Computed values

GGA-PBEsol predicts that half-Heusler HfRhBi has a lowest zone-centre optic mode frequency (negative when imaginary) of 137.3 cm-1, an orientation-averaged phonon thermal conductivity at 300 K of 12.19 W/(m·K) and a mean κ_lat of the monoisotopic crystal at T = 300 K of 12.25 W/(m·K).
GGA-PBEsol gives Ga2CS (I-42d) (-2.4% biaxial strain in the (100) plane) a lowest zone-centre optic mode frequency (negative when imaginary) of 111.1 cm-1, a mean clamped-ion dielectric constant of 7.937 and a n∞ (orientational average) of 2.817.
r²SCAN gives emplectite (CuBiS2) (-1.6% axial strain in the [001] direction) a lowest zone-centre optic mode frequency (negative when imaginary) of 26.52 cm-1, an orientation-averaged phonon thermal conductivity at 300 K of 2.781 W/(m·K) and a mean κ_lat of the monoisotopic crystal at T = 300 K of 2.784 W/(m·K). As measured, unstrained CuBiS2 (Pnma) has a thermal conductivity of 0.5 W/(m K) (300 K).
HSE06+D3 gives PH2F3 (Cmcm) (P = 0.5 GPa) a lowest zone-centre optic mode frequency (negative when imaginary) of -31.62 cm-1.
GGA-PBEsol predicts that Al3AsSb2 (I-4m2) (-1.5% axial strain in the [001] direction) has a lowest zone-centre optic mode frequency (negative when imaginary) of 58.25 cm-1, an orientation-averaged phonon thermal conductivity at 300 K of 27.49 W/(m·K), a phonon thermal conductivity κph in the plane normal to c at 300 K of 30.39 W/(m·K) and a mean κ_lat of the monoisotopic crystal at T = 300 K of 27.96 W/(m·K).
MACE-MPA-0 (machine-learned potential) gives TiRuAgPt (Pmmm) a lowest zone-centre optic mode frequency (negative when imaginary) of 94.28 cm-1.
HSE predicts that HfTaAl2 (Cmmm) has a lowest zone-centre optic mode frequency (negative when imaginary) of 72.81 cm-1.
PET-MAD-S 1.6 (machine-learned potential) predicts that MgIn2 (C2/c) (remark: doubtful) has a lowest zone-centre optic mode frequency (negative when imaginary) of 19.09 cm-1.
HSE12s gives Au2Ag3 (C2/m) a lowest zone-centre optic mode frequency (negative when imaginary) of 74.32 cm-1.
r²SCAN gives MgNbNi2 (P4/mmm) a lowest zone-centre optic mode frequency (negative when imaginary) of 150.4 cm-1.
GGA-PBEsol gives BaMgZrSe4 (P4/nbm) (+1.6% biaxial strain in the (001) plane) a lowest zone-centre optic mode frequency (negative when imaginary) of 34.23 cm-1, a mean clamped-ion dielectric constant of 5.308, a n∞ (orientational average) of 2.304 and a Δn (ne − no) of -0.080.
LDA predicts that ZnGeP2 (zinc germanium phosphide) (I-42d) (using the ZnGeAs2 cell parameters) has a lowest zone-centre optic mode frequency (negative when imaginary) of 101.5 cm-1.
r²SCAN predicts that InAl4SbAs4 (Imm2) ((001) plane strained biaxially by +1.5%) has a lowest zone-centre optic mode frequency (negative when imaginary) of 55.63 cm-1, a mean clamped-ion dielectric constant of 9.463 and a n∞ (orientational average) of 3.076.
GGA-PBEsol predicts that Pd3Cu2Ge (Cmmm) (-1% axial strain in the [010] direction) has a lowest zone-centre optic mode frequency (negative when imaginary) of 95.06 cm-1.
PET-OMAD-S (machine-learned potential) predicts that In5GaAs2Sb4 (C2) ((001) plane strained biaxially by +3%) has a lowest zone-centre optic mode frequency (negative when imaginary) of 38.91 cm-1.
PET-OMat-S (machine-learned potential) gives RbNaCdSe2 (I-4m2) a lowest zone-centre optic mode frequency (negative when imaginary) of 32.91 cm-1.
SevenNet-0 (machine-learned potential) gives Cu5Ge (R32) (+2.4% equibiaxial strain in (0001), other strain components zero) a lowest zone-centre optic mode frequency (negative when imaginary) of 75.39 cm-1.
r²SCAN gives Ba2TlPCl2 (P-6m2) (-2.25% [1-100] uniaxial strain, lateral dimensions fixed) a lowest zone-centre optic mode frequency (negative when imaginary) of 28.37 cm-1.
MEAM (force field) gives CaF2-type platinum dialuminide (+2.4% [111] uniaxial strain, lateral dimensions fixed) a lowest zone-centre optic mode frequency (negative when imaginary) of 308.5 cm-1.
GGA-PBEsol predicts that BaFeSeO6 (P312) (using the BaFeTeO6 cell parameters) has a lowest zone-centre optic mode frequency (negative when imaginary) of 79.89 cm-1.
HISS predicts that SrAg2In (F-43m) has a lowest zone-centre optic mode frequency (negative when imaginary) of 56.50 cm-1.
PET-MAD-S 1.6 (machine-learned potential) predicts that Cu2SnTe3 (Imm2) ((001) plane strained biaxially by +1.6%) has a lowest zone-centre optic mode frequency (negative when imaginary) of 48.88 cm-1.
GGA-PBEsol predicts that ScAl3N4 (Amm2) ((010) plane strained biaxially by -1%) has a lowest zone-centre optic mode frequency (negative when imaginary) of 166.8 cm-1, an orientation-averaged phonon thermal conductivity at 300 K of 83.34 W/(m·K) and a mean κ_lat of the monoisotopic crystal at T = 300 K of 83.41 W/(m·K).
rVV10 predicts that AsOF (Pna21) (+2% uniaxial strain along [001]) (remark: doubtful: it relaxed to a cell whose proportions differ from the given one's by over 8%) has a lowest zone-centre optic mode frequency (negative when imaginary) of 55.48 cm-1.